First-principles data

Calculations on Mn2CoCuSb2 (P-4m2) with r²SCAN yield a net magnetization of 1.3 μ_B/atom.

Calculations on AlB2-type NbB2 (P6/mmm) (+1% biaxial strain in the (11-20) plane) with GGA-PBEsol yield a lattice parameter a of 3.116 Å, a length of lattice vector c of 3.320 Å, a theoretical density of 6.865 g cm⁻³, a ⟨dNN⟩ of 2.003 Å, a shortest Nb nearest-neighbour distance of 2.438 Å and a maximum first-shell bond length around niobium of 2.453 Å. When unstrained NbB2 (ε, hexagonal, P6/mmm) is measured, a = 3.089, c = 3.303 Å and the density is 7 g/cm³ (theoretical density).

With r²SCAN+rVV10, we obtain for RbSn2Sb2 (R-3m) a heat of formation of -0.3 eV atom⁻¹.

Calculations on BAs (P6_3/mmc) (+4.5% uniaxial strain along [11-20], other dimensions held) with vdW-DF yield a calculated Eg^dir of 0.390 eV. Experimentally, unstrained BAs (zinc blende, F-43m) has a smallest direct gap of 4.12 eV (300 K, spectroscopic ellipsometry).

Calculations on Ag2TeS (P21/c) with GGA-PBE yield a theoretical density of 6.21 g cm⁻³ and a cohesion energy of 2.65 eV atom⁻¹.

With r²SCAN, we obtain for Rb2NaBiF6 (Fm-3m) a volume per atom of 18 Å³/atom. Measurements on it find a volume of 18.24 Å³/atom (diffraction).

Calculations on TiOCl2 (Imm2) with r²SCAN+rVV10 yield a heat of formation of -2.4 eV atom⁻¹.

With r²SCAN, we obtain for NaScW2O8 (P2/c) a heat of formation of -2.7 eV atom⁻¹.

With r²SCAN, we obtain for BaZr(AsO4)2 (C2/m) a theoretical density of 4.37 g cm⁻³, a decomposition energy (negative if stable) of -15 meV/atom and a cohesion energy of 5.41 eV atom⁻¹.

Calculations on hexagonal WC (P-6m2) (at 7.5 GPa) with RPBE yield a volume per atom of 10 Å³/atom. Measurements on WC (P-6m2) at ambient pressure find a volume of 10.32 Å³/atom (diffraction).

Calculations on Cs2NiCl6 (Fm-3m) with r²SCAN+rVV10 yield a net magnetization of 0.0 μ_B/atom.

With PBEsol, at 300 K with vibrations, we obtain for PbNbS2 (P6_3/mmc) a vibrationally corrected PBEsol equilibrium volume at room temperature of 21.47 Å³/atom.

Calculations on RuPo2 (C2/m) with r²SCAN+rVV10 yield a B0 of 74 GPa.

Calculations on α-PbO2-type GeO2 with r²SCAN yield a hole effective mass in the heaviest direction of 12.69 m_0, an energy separation to the next band at the valence band maximum of 0.15 eV, a smallest splitting between the lowest and next conduction bands near the conduction band minimum of 3.84 eV and a smallest separation ΔE_min to the next band for near-edge hole states of 0.02 eV.

Calculations on TiCoAs (F-43m) (on the lattice of TiCoSb) with GGA-PBEsol yield a reciprocal of the direction-averaged inverse hole effective mass of 0.674 m_0 and a maximum spin magnetic moment on a single atom of 0.000 μB.

Calculations on L12 ZrAl3 with GGA-PBE yield an alloy formation energy referenced to the Fm-3m phases of zirconium and aluminum of -477.2 meV/atom.

Calculations on GaYN2 (P-4m2) with GGA-PBEsol yield a directionally averaged long-wavelength refractive index of 2.681.

Calculations on A-type La2O3 with r²SCAN (remark: without LO-TO splitting) yield an ω_max(Γ) of 441 1/cm. As measured, it has a highest zone-centre phonon of 408 cm⁻¹ (single crystal, Raman spectroscopy).

Calculations on TiNb3CN3 (P4/mmm) with GGA-PBEsol yield a heat of formation of -1.2 eV atom⁻¹.

With HSE, we obtain for Bi2O2S (Amm2) a calculated VBM–CBM gap of 2.0 eV.

With r²SCAN+rVV10, we obtain for TlAcTe2 (P6_3/mmc) a theoretical density of 7.12 g cm⁻³, a decomposition energy (negative if stable) of 39 meV/atom and a cohesion energy of 4.11 eV atom⁻¹.

Calculations on Ni2TaTe3 (P21/m) with r²SCAN+rVV10 yield a volume per atom of 23 Å³/atom.

Calculations on hexagonal close-packed Y (at 3 GPa) with GGA-PBEsol yield a resistivity–mean free path product in the basal plane of 12.58 10⁻¹⁶ Ω m² and a ρ0 × λ (∥ c) of 5.575 10⁻¹⁶ Ω m².

With r²SCAN+rVV10, we obtain for Rb2MgCl4 (I4/mmm) a theoretical density of 2.84 g cm⁻³, a decomposition energy (negative if stable) of -3 meV/atom and a cohesion energy of 3.56 eV atom⁻¹.

Calculations on K3Ni6Ge2P4 (Cm) with r²SCAN yield a calculated VBM–CBM gap of 0.0 eV.

Calculations on CsCl-type RhMg (Pm-3m) with GGA-PBE yield a volume per atom of 16 Å³/atom. In experiments on it, the volume is 14.88 Å³/atom (diffraction).

With GGA-PBEsol, we obtain for CoGa3 (P4/mmm) (remark: without LO-TO splitting) an ω_max(Γ) of 230 1/cm.

With r²SCAN+U, we obtain for CrVO(PO4) (C2/c) a maximum altermagnetic spin splitting of 0.29 eV, a mean altermagnetic spin-splitting energy ⟨ΔE⟩ of 0.059 eV and an energy by which the lowest altermagnetic ordering is favored over its best non-AM competitor of 5.6 meV per magnetic atom.

With r²SCAN, we obtain for Li2CaAs2 (I4/mmm) a heat of formation of -0.9 eV atom⁻¹.

With r²SCAN, we obtain for Cs2NaAgH4 (I-4) a theoretical density of 3.91 g cm⁻³, a decomposition energy (negative if stable) of 19 meV/atom and a cohesion energy of 2.02 eV atom⁻¹.

With r²SCAN, we obtain for Nb2O3BrCl3 (Pna2_1) (no spin) a volume per atom of 25 Å³/atom.

Calculations on W3Ta (P4_2/mmc) with GGA-PBEsol yield a theoretical density of 18.59 g cm⁻³, a ⟨dNN⟩ of 2.612 Å, a lattice parameter a of 5.077 Å, a length of lattice vector c of 5.079 Å and a Ta-site bond length averaged over the 14 nearest neighbours of 2.951 Å.